With r²SCAN+D3(BJ), we obtain for CsH₂I (space group Pmmn, #59) an enthalpy of formation of -0.98 eV atom⁻¹.
Calculations on MoCo2Ni (space group I-4m2) with PET-OMat-S (machine-learned potential) yield an enthalpy of formation of -0.01 eV atom⁻¹.
With r²SCAN+U, we obtain for InCuO₃ (space group R3c, #161) an enthalpy of formation of -1.18 eV atom⁻¹.
With DFT-PBEsol, we obtain for Lu₆TeO₁₂ (space group R-3, #148) an enthalpy of formation of -3.19 eV atom⁻¹.
Calculations on Fe₆Mn (space group C2/m, #12) with MACE-MPA-0 (machine-learned potential) (remark: not the ground state) yield an enthalpy of formation of 0.09 eV atom⁻¹.
Calculations on CsGeTaS₅ (space group P-1, #2) with DFT-r2SCAN yield an enthalpy of formation of -1.03 eV atom⁻¹.
Calculations on TiNbAlC (space group P-3m1) with DFT-r2SCAN yield an enthalpy of formation of -0.70 eV atom⁻¹.
With r²SCAN+rVV10, we obtain for K₄RbCl₅ (space group C2/m, #12) an enthalpy of formation of -2.28 eV atom⁻¹.
Calculations on Ca₂Ge₃O₈ (space group C2/m, #12) with DFT-r2SCAN yield an enthalpy of formation of -2.36 eV atom⁻¹.
Calculations on HgCuO₂ (space group P2₁/c, #14) with r²SCAN+rVV10 yield an enthalpy of formation of -0.59 eV atom⁻¹.
Calculations on Ti₂MgC (space group R3m, #160) with r²SCAN+SOC yield an enthalpy of formation of -0.57 eV atom⁻¹.
With r²SCAN+rVV10, we obtain for CdSr₃O₄ (space group Pm-3m, #221) an enthalpy of formation of -2.57 eV atom⁻¹.
Calculations on NbRb₃S₄ (space group Pnma, #62) with r²SCAN+rVV10 yield an enthalpy of formation of -1.47 eV atom⁻¹.
With optB88-vdW, we obtain for Sc₂Cu₂STe₃ (space group C2, #5) an enthalpy of formation of -0.94 eV atom⁻¹.
With rVV10, we obtain for Zr2SSe2Te (space group P3m1) an enthalpy of formation of -1.29 eV atom⁻¹.
With DFT-r2SCAN, we obtain for Na₃B₆O₁₀Cl (space group P2₁2₁2₁, #19) an enthalpy of formation of -2.51 eV atom⁻¹.
Calculations on MnFeO₃ (space group R-3, #148) with DFT-r2SCAN yield an enthalpy of formation of -1.87 eV atom⁻¹.
With r²SCAN+rVV10, we obtain for Na₂CsSbCl₆ (space group R3, #146) an enthalpy of formation of -1.75 eV atom⁻¹.
Calculations on CrSrKCl₆ (space group P-31c, #163) with r²SCAN+U+rVV10 yield an enthalpy of formation of -2.05 eV atom⁻¹.
Calculations on Pd₅Zr₃ (space group P4/mmm, #123) with PET-OMAD-S (machine-learned potential) yield an enthalpy of formation of -0.75 eV atom⁻¹.
Calculations on GaFeCr₂N (space group P4/mmm, #123) with DFT (LDA) yield an enthalpy of formation of -0.46 eV atom⁻¹.
Calculations on CaHg2O2 (space group C2/m) with DFT-r2SCAN yield an enthalpy of formation of -1.51 eV atom⁻¹.
With MS1, we obtain for LaMg₄ (space group I4/m, #87) an enthalpy of formation of -0.06 eV atom⁻¹.
As measured, CuInS2 (I-42d) has a formation enthalpy of -221.7 kJ/mol, or -0.5744 eV/atom. With HSE06+D3, we obtain for roquesite (copper indium disulfide) an enthalpy of formation of -0.62 eV atom⁻¹.
With DFT-r2SCAN, we obtain for SnZn₂Rh₄Mg (space group P4/mmm, #123) an enthalpy of formation of -0.56 eV atom⁻¹.
With DFT-r2SCAN, we obtain for RhThP (space group P6₃/mmc, #194) an enthalpy of formation of -1.45 eV atom⁻¹.
Calculations on Li2ThN2 (space group P-3m1) with DFT-r2SCAN yield an enthalpy of formation of -1.21 eV atom⁻¹.
With DFT-PBEsol, we obtain for Al₃PAs₂ (space group Imm2, #44) an enthalpy of formation of -0.48 eV atom⁻¹.
With r²SCAN+rVV10, we obtain for LaY3Mn4Si4 (space group P4mm) an enthalpy of formation of -0.66 eV atom⁻¹.
Calculations on Zn₂LiRbO₃ (space group P4₂/mnm, #136) with DFT-r2SCAN yield an enthalpy of formation of -1.69 eV atom⁻¹.
With DFT-r2SCAN, we obtain for In₃Rh₇ (space group C2/m, #12) an enthalpy of formation of -0.22 eV atom⁻¹.
Calculations on MnMg₄Se₅ (space group I-4, #82) with r²SCAN+rVV10 yield an enthalpy of formation of -1.33 eV atom⁻¹.